Computed values

Q: What does DFT (r2SCAN) give for CoZn (P4/mmm, tetragonal)?
A: The maximum on-site magnetic moment is 1.82 μ_B, the net magnetization is 0.00 T, the absolute value of the spin polarization at EF is 0.00 % and the min(E_non-FM) − EFM is -33 meV per magnetic atom.

Task: estimate the r2SCAN+U result for manganese titanate (R3c, rhombohedral).
Answer: maximum on-site magnetic moment 4.16 μ_B, net magnetization 0.00 T and min(E_non-FM) − EFM -22 meV per magnetic atom
When it is measured, the ordered moment is 3.9 μB (for Mn, 2 K, neutron diffraction).

Task: estimate the DFT (r2SCAN) result for PbNiF6 (Fm-3m, cubic).
Answer: maximum on-site magnetic moment 1.65 μ_B, net magnetization 0.00 T and min(E_non-FM) − EFM -47.7 meV per magnetic atom

Q: What does DFT (r2SCAN) give for MnFe6Ge6 (P6/mmm, hexagonal)?
A: The maximum on-site magnetic moment is 3.96 μ_B, the net magnetization is 1.13 T, the absolute value of the spin polarization at EF is 13 % and the min(E_non-FM) − EFM is 7 meV per magnetic atom.